Calculated properties

## triclinic K2SeSO5 (space group P1)
GGA-PBEsol results
volume: 18.6 Å³/atom

## ZrGa2-type TiAl2, +0.75% biaxial strain in the (100) plane
r²SCAN results
volume: 15.9 Å³/atom
experimental value: unstrained TiAl2 (Cmmm): volume = 16.09 Å³/atom (diffraction)

## CdHgS2 (space group R3m)
r²SCAN results
volume: 25.7 Å³/atom

## beta-TeO3, -1% biaxial strain in the (0001) plane
GGA-PBEsol results
volume: 11.5 Å³/atom
experimental value: unstrained TeO3 (R-3c): volume = 11.35 Å³/atom (diffraction)

## cubic Cr7Ge (space group Pm-3), +0.5% biaxial strain in the (001) plane
GGA-PBEsol results
volume: 11.6 Å³/atom

## monoclinic Cs2BaCaZnSe4 (space group Cm), +3% biaxial strain in the (010) plane
GGA-PBEsol results
volume: 36.5 Å³/atom

## Ga2Al4P5As (space group Cm), +2% biaxial strain in the (001) plane
PET-OMAD-S+D3(BJ) (machine-learned potential) results
volume: 20.6 Å³/atom

## monoclinic In4Sn (space group C2/m)
r²SCAN results
volume: 26.6 Å³/atom

## tetragonal ordered In4.5Ga0.5Bi (space group P4/mmm)
r²SCAN results
volume: 27.0 Å³/atom

## rhombohedral ordered Ba0.5Sr0.5Ni3 (space group R-3m)
PET-OMat-S (machine-learned potential) results
volume: 18.9 Å³/atom

## trigonal ordered K0.5Na0.5CuTe0.5Se0.5 (space group P-3m1)
PET-MAD-S 1.6 (machine-learned potential) results
volume: 24.1 Å³/atom

## Rb2TeO3 (space group C2/m)
r²SCAN results
volume: 23.4 Å³/atom
experimental value: volume = 22.73 Å³/atom (diffraction)

## orthorhombic Ti2NbAl9 (space group Immm)
GGA-PBEsol results
volume: 15.6 Å³/atom

## monoclinic CaZnP (space group C2/m)
PBEsol+D3(BJ) results
volume: 19.7 Å³/atom

## monoclinic TaNb2Se5 (space group Cc)
r2SCAN+rVV10 results
volume: 20.5 Å³/atom

## MoSnSSe3 (space group P3m1)
rVV10 results
volume: 23.1 Å³/atom

## MnAsO4 (space group P21/c)
r2SCAN+U results
volume: 12.0 Å³/atom
experimental value: volume = 11.89 Å³/atom (293 K, diffraction)

## tetragonal HfCuGa5 (space group P4/mmm)
GGA-PBEsol results
volume: 16.4 Å³/atom

## alpha-GeTe (space group R3m)
RPBE results
volume: 29.7 Å³/atom
experimental value: GeTe (Fm-3m): volume = 27.27 Å³/atom (diffraction)

## LiNpSb2O8 (space group Cmmm)
r2SCAN+U results
volume: 12.6 Å³/atom

## monoclinic SrYb(CN2)Cl2 (space group Cm)
r²SCAN results
volume: 19.6 Å³/atom

## Rb2MnI5 (space group I4mm)
r2SCAN+U+rVV10 results
volume: 43.6 Å³/atom

## La4Rh3Ga (space group Pmm2)
r²SCAN results
volume: 24.7 Å³/atom

## cubic PdAl2 (space group Fm-3m)
r²SCAN results
volume: 17.1 Å³/atom